Computed values

At the r2SCAN level, the Ti-Zn-Bi compound Ti6ZnBi2 (P-62m, hexagonal) shows a bulk modulus K of 104 GPa.

At the r2SCAN level, zinc aluminum oxide (Zn3Al24O40) (Cm, monoclinic) shows a bulk modulus K of 202 GPa.

According to r2SCAN, hafnium niobium tin boride (HfNbSnB) (P-3m1, trigonal) has a bulk modulus K of 131 GPa.

According to MACE-MPA-0 (machine-learned potential), magnesium indium nitride (Mg6In2N) (P4/mmm, tetragonal) has a bulk modulus K of 50 GPa.

According to PBE+D3, chalcopyrite cadmium germanium diarsenide (I-42d, tetragonal) has a bulk modulus K of 59 GPa. Experimentally, it has a bulk modulus of 70 GPa.

According to rev-vdW-DF2, Reuss's bound, as under hydrostatic pressure, Cd2SiO4 (Fddd) has a bulk modulus K of 113 GPa. In experiments on it, the bulk modulus is 119.2 GPa (single crystal, 298 K, single-crystal X-ray diffraction in a diamond-anvil cell to 9.51 GPa).

According to r2SCAN+U, trirutile-type nickel tantalate has a bulk modulus K of 210 GPa.

At the r2SCAN level, CeAuAl (Pnma) shows a bulk modulus K of 76 GPa.

According to r2SCAN, AuSiF6 (P-1) has a bulk modulus K of 30 GPa.

According to r2SCAN, Ba2Sr4NiCoFeMo3O18 (P3, trigonal) has a bulk modulus K of 154 GPa.

At the r2SCAN level, manganese indium silicide (Mn3In2Si) (Cmmm, orthorhombic) (remark: doubtful: the cells may differ in a second way, such as a distortion that only some of them made, so their differences needn't come from the stated change) shows a bulk modulus K of 81 GPa.

At the r2SCAN+rVV10 level, GeSiSe3 (C2/m, monoclinic) shows a bulk modulus K of 25 GPa.